Computed values

Calculations on monoclinic TlIn$_2$CrBr$_6$ in P2$_1$/c with r2SCAN+U+rVV10 yield an energy above hull of 59 meV/atom, a density of 5.22 g/cm³ and a formation energy with spin-orbit coupling of -0.834 eV/atom.

Calculations on tetragonal WMnPt$_6$ in P4/mmm with r2SCAN yield a largest spin moment within a sphere of 4.24 μB.

With r2SCAN+U, we obtain for FeTa2O6 in Pbcn a net magnetic moment of 0.44 μB/atom.

Calculations on ScGaN2 in Cm (+1% uniaxial strain along [010]) with r2SCAN (remark: without LO-TO splitting) yield a highest zone-center phonon frequency of 703 cm-1.

Calculations on substitutional Cl on the S site in cubic IrPS in P2$_1$3 with r2SCAN with HSE06 band edges (remark: further charges may be stable) yield an emission width at 300 K (hole capture at charge 0) of 0.30 eV.

With r2SCAN and r2SCAN+rVV10, we obtain for orthorhombic Cd$_4$Te$_3$S in Pmm2 a largest Pockels coefficient of 5.61 pm/V, a largest n3r of 107 pm/V and a largest n3r over the permittivity along the field of 10.2 pm/V.

With r2SCAN+U, we obtain for bixbyite-type chromic oxide a shear modulus of 116 GPa, a Young's modulus of 296 GPa, a Poisson ratio of 0.28, a density of 5.03 g/cm³, a hydrostatic bulk modulus of 219 GPa and a universal anisotropy index of 0.07. Measurements on Cr2O3 (R-3c) find a shear modulus of 129 GPa, a Young's modulus of 314 GPa (experimental value quoted through Pina et al.) and a Poisson's ratio of 0.266 (isotropic average of measured elastic constants). Measurements on Cr2O3 (corundum, R-3c) find a bulk modulus of 224 GPa. Measurements on Cr2O3 (eskolaite, R-3c) find a density of 5.21 g/cm³ (298 K).

With r2SCAN, we obtain for orthorhombic LaAgO$_3$ in Pbcm a rms displacement at 298 K (O, a) of 0.093 Å, a rms displacement at 298 K (O, b) of 0.090 Å and a rms displacement at 298 K (O, c) of 0.080 Å.